First-principles data

Formula  Symmetry  Case  Functional  Volume per atom [Å^3/atom]  experimental value
ordered Mg0.25Cd0.25Zn0.5S  Pc  -  r²SCANh  21.7  -
cubic zirconium monocarbide  -  +1% uniaxial strain along [111]  rSCAN  13.1  unstrained ZrC (Fm-3m): volume 12.98 Å³/atom (298 K, diffraction)